Néel temperature: theory against experiment

Cu2As2O7 (C2/c)
- calculated, r2SCAN: 60 K
- lab: 10 K (roughly, from the magnetic susceptibility, on a single crystal)

szmikite (MnSO4·H2O)
- calculated, r2SCAN+U: 15 K
- lab: 16 K (magnetic susceptibility)

tetragonal BiCoO3
- calculated, r2SCAN: 438 K
- calculated, r2SCAN+U fit to orders, Monte Carlo: 354 K
- calculated, r2SCAN+U+rVV10 fit to orders, Monte Carlo: 381 K
- lab: 470 K (perovskite, approximate, C-type order)

ScCrO3 (Pnma)
- calculated, r2SCAN+U: 49 K
- lab: 73 K (by magnetic susceptibility and heat capacity)

BaCrF5 (P212121)
- calculated, r2SCAN+U: 1.5 K
- lab: 3.4 K (orthorhombic)

double perovskite Ca2LaRuO6
- calculated, r2SCAN: 25 K
- lab: 11.5 K (double perovskite)

RbFeSe2 (C2/c)
- calculated, r2SCAN: 270 K
- lab: 250 K (single crystal)
- lab: 248 K (by Mössbauer spectroscopy, on needle-shaped crystals)

SrRu2O6 (P-31m)
- calculated, r2SCAN linear response, Monte Carlo: 353 K
- lab: 565 K (by neutron diffraction and magnetisation, on a powder)

Fe3B7O13Cl (R3c)
- calculated, r2SCAN+U: 8.6 K
- lab: 11.5 K

CoRh2O4 (Fd-3m)
- calculated, r2SCAN+U fit to orders, Monte Carlo: 20 K
- calculated, r2SCAN+U: 20 K
- lab: 27 K
- lab: 25.7 K (for Co, of the Co moments, by heat capacity, on a polycrystal)

perovskite InCrO3
- calculated, r2SCAN+U: 62 K
- lab: 93 K (from susceptibility and heat capacity)

Cu2MnGeS4 (Pmn21)
- calculated, r2SCAN: 9.6 K
- lab: 10 K (approximate)
- lab: 8.3 K (for Mn, of the Mn moments)

tavorite-type Fe(SO4)F (C2/c)
- calculated, r2SCAN+U: 114 K
- lab: 100 K (by magnetic susceptibility)

Li5OsO6 (C2/m)
- calculated, r2SCAN: 52 K
- lab: 40 K

rhombohedral BiFeO3 (R3c)
- calculated, r2SCAN: 653 K
- calculated, r2SCAN+U fit to orders, Monte Carlo: 545 K
- calculated, r2SCAN linear response, Monte Carlo: 655 K
- lab: 670 K